First-principles data

1. Ba2TiGe2O8 (P4bm): DFT (r2SCAN) frequency-pressure slope of the highest phonon mode 2.6 cm-1/GPa, mode gamma of the highest-energy phonon 0.21, γ_min for phonon modes with ω ≥ 50 cm-1 -1.7, incompressibility 73 GPa
2. LaPdAlGe2 (I-4m2): DFT (r2SCAN) wavelength at the reflectance minimum 610 nm, R at the reflectance dip 48 %
3. Hf3Au (#223), 197Au Mössbauer resonance: DFT (r2SCAN) electric quadrupole splitting at the gold nucleus 0.00 mm/s
4. CuPN2 (#122), nitrogen interstitial (N_i): r2SCAN with HSE06 band edges unpaired electron count at charge +1 0.00, unpaired electron count at charge -1 0.00, unpaired electron count at charge -2 1, unpaired electron count at charge -3 0.00
5. (201)-oriented Ca3V2O8 surface (#12), O termination above 2 O: DFT (r2SCAN) offset of occupied surface levels above the VB edge 0.22 eV, mean in-plane tensile surface stress 0.8 N/m
6. sodium bismuthate (0001) deposited on hexagonal molybdenum disulfide (0001): r2SCAN+rVV10 W_sep 0.327 J/m2, minimum distance across the interface d_min 2.99 Å, interface dipole Δ -0.693 eV
7. MgHfIrPt (#119): DFT (r2SCAN) hyperbolic bandwidth 0.00 eV, average interband ε₂ between 800 and 2500 nm 31
8. Ca2Zn7Cu5Ge4 (#42): N12 density of states N(E) averaged over approximately EF ± 0.4 eV 0.286 states/eV per atom
9. ordered MnSi0.5Ge1.5 (#38): MS0 (remark: not the ground state) density of states N(E) averaged over approximately EF ± 0.4 eV 0.210 states/eV per atom, spin polarisation of the electronic states near the Fermi level 77.63 %, highest spin magnetic moment among all atomic sites 1.115 μ_B
10. AgCuPbSiTe4 (I-4): DFT (r2SCAN) lowest zone-center optical phonon frequency (negative if imaginary) 16.49 cm⁻¹
11. Cr6O11 (#2): r2SCAN+U nearest-neighbour bond length d(Cr–O) 1.85 Å
12. Ba2Pd6InSi (#166): DFT (r2SCAN) volume 22.6 Å³/atom
13. LiPF6 (#148), electrons in the conduction band: r2SCAN with spin–orbit coupling absolute Seebeck coefficient S(T = 900 K) at doping level N = 1e+18 cm⁻³ -604 μV/K, absolute Seebeck coefficient S(T = 900 K) at doping level N = 1e+19 cm⁻³ -406 μV/K, absolute Seebeck coefficient S(T = 900 K) at doping level N = 1e+20 cm⁻³ -216 μV/K, absolute Seebeck coefficient S(T = 900 K) at doping level N = 1e+21 cm⁻³ -71 μV/K
14. Ca2Pd2Au15 (#166): DFT (r2SCAN) principal EFG component Vzz at the Ca site 0.66 ×10²¹ V/m², quadrupole asymmetry parameter for calcium 0.00, magnitude of the Ca quadrupole coupling constant 0.652 MHz, position of the highest-frequency peak in the calcium NQR spectrum 0.140 MHz, principal EFG component Vzz at the Pd site 3.32 ×10²¹ V/m², quadrupole asymmetry parameter for palladium 0.00
15. Zr2CrWTa4C8 (P-1): DFT (PBEsol) density of states N(E) averaged over approximately EF ± 0.4 eV 0.350 states/eV per atom, spin polarisation of the electronic states near the Fermi level 1.67 %, highest spin magnetic moment among all atomic sites 1.750 μ_B
16. alpha-AgGaO2 (#166): hybrid DFT (HSE06) volume 12.0 Å³/atom [measured: AgGaO2 (Pna21): volume 13.59 Å³/atom (293 K, diffraction)]
17. CaYSe2 (#123), lead incorporated on the calcium sublattice (PbCa), 1 in 8: r2SCAN-L (remark: doubtful: it includes the strain energy of another functional's geometry) substitution energy 3.70 eV
18. LiTbSe2 (R-3m), Li vacancy, in the growth that favours it most: r2SCAN with HSE06 band edges (remark: further charges may be stable) midgap formation energy 0.13 eV
19. MgFeSn2O6 (#1): r2SCAN+U C24 4.2 GPa, C25 -9.9 GPa, C26 -1.4 GPa, C34 1.5 GPa, C35 -10.3 GPa, C36 -1.8 GPa
20. tungsten monoboride (001) deposited on tantalum diboride (10-12): r2SCAN+rVV10 W_sep 4.10 J/m2, minimum distance across the interface d_min 1.86 Å, work function of the film minus that of the substrate 0.560 eV
21. Ta2SiTe4 (#14): r2SCAN+rVV10 energy above hull (E_hull) 0.0 meV per atom, crystal binding energy relative to isolated atoms 4.95 eV/atom, density ρ 8.30 g/cm3, heat of formation with spin-orbit effects included -0.440 eV/atom
22. ZnSiAsP (I212121): phonons at Γ and the response to a field (r2SCAN) εs (AMSET input) 11.9, effective polar optical phonon energy ħω_po 42 meV
23. LiCaGe (#62): DFT (r2SCAN) average Bader volume of Li 3.7 Å³, average Bader volume of Ca 15.4 Å³, average Bader volume of Ge 45.3 Å³
24. AuAg4In (Cmmm): hybrid DFT (HSE06) (remark: doubtful: it includes the strain energy of another functional's geometry) enthalpy of formation -0.09 eV/atom
25. C14H18MgO (#15): r2SCAN+rVV10 enthalpy of formation -0.12 eV/atom
26. VAu4 (#87): DFT (r2SCAN) Js 0.00 T, absolute spin polarisation at the Fermi level 0.00 % [measured: saturation moment per atom 0.2013 μB (pulsed-field magnetization)]
27. As2TeSe2 (C2/m): HSE06 with spin–orbit coupling σ/τ in the direction of maximum conductivity at zero doping and T = 600 K 0.0023 ×10¹⁸ per Ω m s, σ/τ in the direction of maximum conductivity at zero doping and T = 900 K 0.083 ×10¹⁸ per Ω m s, intrinsic conductivity per relaxation time σ/τ at 600 K along the second most conductive axis 0.0013 ×10¹⁸ per Ω m s, intrinsic conductivity per relaxation time σ/τ at 900 K along the second most conductive axis 0.042 ×10¹⁸ per Ω m s, electrical conductivity divided by relaxation time (undoped, third-best conducting axis, 600 K) 0.00028 ×10¹⁸ per Ω m s, electrical conductivity divided by relaxation time (undoped, third-best conducting axis, 900 K) 0.012 ×10¹⁸ per Ω m s
28. CrZr3Se8 (#166): hybrid DFT (HSE06) computed VBM–CBM gap 0.00 eV
29. NbWB2 (#26): DFT (r2SCAN) interband contribution to ε2 at 0.5 eV 81, interband contribution to ε2 at 0.75 eV 66, interband contribution to ε2 at 1 eV 36, interband contribution to ε2 at 1.25 eV 27, interband contribution to ε2 at 1.5 eV 23, interband contribution to ε2 at 2 eV 16
30. yttrium gallium garnet (Y3Ga5O12), fluorine incorporated on the oxygen sublattice (FO): hybrid DFT (HSE06) (remark: further charges may be stable) (+1/−1) defect level above the top of the valence band 5.22 eV, (+1/−1) defect level below the bottom of the conduction band 0.12 eV
31. Li2HF (C2/m): DFT (PBEsol) volume 8.0 Å³/atom
32. CsRbCa2Bi2 (#99): r2SCAN+rVV10 vibrational free energy at 50 K 14 meV per atom, vibrational free energy at 100 K 4 meV per atom, vibrational free energy at 200 K -31 meV per atom, vibrational free energy at 298 K -77 meV per atom, vibrational free energy at 600 K -266 meV per atom, vibrational free energy at 1000 K -575 meV per atom